| compound | symmetry | case | method | remark | result | lab value |
|---|---|---|---|---|---|---|
| Ni$_2$CaO$_4$ | P2/c, No. 13 | at a temperature of 600 K | r2SCAN+U | - | cubic force at classical thermal amplitudes (% of harmonic) 21; Γ$_{4ph}$ as a percentage of Γ$_{total}$ for heat-carrying phonons 8; percentage of lattice thermal conductivity from wave-like tunnelling 23 | - |
| Zr$_2$CrAsSe$_4$ | P3m1, No. 156 | - | r2SCAN+rVV10 | - | formation energy -1.22 eV per atom | - |
| dicalcium magnesium disilicate | P$\bar{4}$2$_1$m, No. 113 | - | HSE06 hybrid DFT | - | computed energy gap 6.26 eV | optical gap 7.0 eV (roughly, between 10 K and room temperature, from the excitation spectra of Eu²⁺) |
| P6/mmm YSi$_2$(10$\bar{1}$1) deposited on I4$_1$/a AgTcO$_4$(001) | - | - | r2SCAN+rVV10 | - | shortest nearest-neighbor distance across the interface 1.65 Å; interface dipole -1.51 eV | - |
| Sr4PSbICl | P2/m | - | TM | - | atomic volume 34.7 Å³/atom | - |
| Na3Hg4Tl2 | Cccm | - | r2SCAN meta-GGA | - | bulk resistivity at room temperature 29.6 μΩ cm | - |
| GaTb$_4$SbS$_9$ | Aea2, No. 41 | - | revPBE | - | atomic volume 23.1 Å³/atom | volume 21.94 Å³/atom (293 K, diffraction) |
| ordered Hg$_{0.25}$Zn$_{0.75}$O | Pmn2$_1$, No. 31 | electron carriers | HSE06 + spin-orbit coupling | - | S at carrier concentration 1e+18 cm⁻³ and T = 300 K -282 μV/K; S at carrier concentration 1e+19 cm⁻³ and T = 300 K -113 μV/K; S at carrier concentration 1e+20 cm⁻³ and T = 300 K -31 μV/K | - |
| NbHfAs | P4/nmm, No. 129 | - | HSE06 hybrid DFT | - | near-Fermi-level density of states (DOS, window half-width ≈ 0.2 eV) 0.438 states/eV per atom | - |
| Pa$_2$BaLi$_2$O$_7$ | I4/mmm, No. 139 | - | r2SCAN + spin-orbit coupling | - | magnitude of the valence-band spin splitting 0.00 meV; coefficient α of the SOC-induced valence-band spin splitting 0.00 eV Å; conduction-band spin splitting 0.00 meV; spin-splitting coefficient α$_{CB}$ 0.00 eV Å | - |
| 3C-SiC(001) covered by MoSi$_2$ | - | - | r2SCAN with HSE06 band edges | this method failed its lab check | electron injection barrier 0.48 eV; hole injection barrier 1.74 eV | MoSi2 on SiC (6H): Schottky barrier for electrons 1 eV ((0001) face, n-type, Si-face, as-deposited contact) |
| PdMgSc | P$\bar{6}$2m, No. 189 | - | r2SCAN meta-GGA | - | ε″ (interband, 3 eV) 7.7; ε″ (interband, 5 eV) 5.7 | - |
| Y3BiO7 | P-1 | interstitial Y | r2SCAN with HSE06 band edges | further charges may be stable | zero-phonon line for electron capture in charge state +2 1.77 eV; reorganisation energy λ for electron capture by a centre of charge +2 1.08 eV; PL peak position for radiative electron capture by the +2 charge state 0.69 eV; emission FWHM at room temperature for electron capture in charge state +2 0.63 eV | - |
| OsTbB$_2$ | Pnma, No. 62 | - | r2SCAN meta-GGA | - | unscreened intraband plasma energy 2.01 eV; smallest eigenvalue of the unscreened plasma frequency tensor 1.73 eV; lowest plasmon energy 19.39 eV; solar-weighted absorptance of an optically thick sample 51 %; daylight transmittance of a 10 nm film 24 %; bandwidth of hyperbolic dispersion 0.00 eV | - |
| Sn$_2$KS$_4$ | Cm, No. 8 | - | r2SCAN meta-GGA | - | hole eff. mass (directional harmonic avg.) 2.861 m0 | - |
| WNb$_3$ | Fm$\bar{3}$m, No. 225 | - | Eliashberg theory (on r2SCAN's linear response, with PBEsol's spin-orbit correction) | - | linear specific heat coefficient γ$_{el}$ (r2SCAN, incl. any SOC correction) 17.49 mJ/(mol K²); anisotropic Eliashberg T$_c$ (r2SCAN, with any spin-orbit correction) 5.7 K; electron-phonon coupling constant λ 0.78; superconducting critical temperature T$_c$ from the isotropic Eliashberg equations 5.5 K; relative spread of the superconducting gap over the Fermi surface (r2SCAN, with any SOC correction) 31 %; clean-limit London penetration depth (r2SCAN, with any spin-orbit correction) 31 nm | - |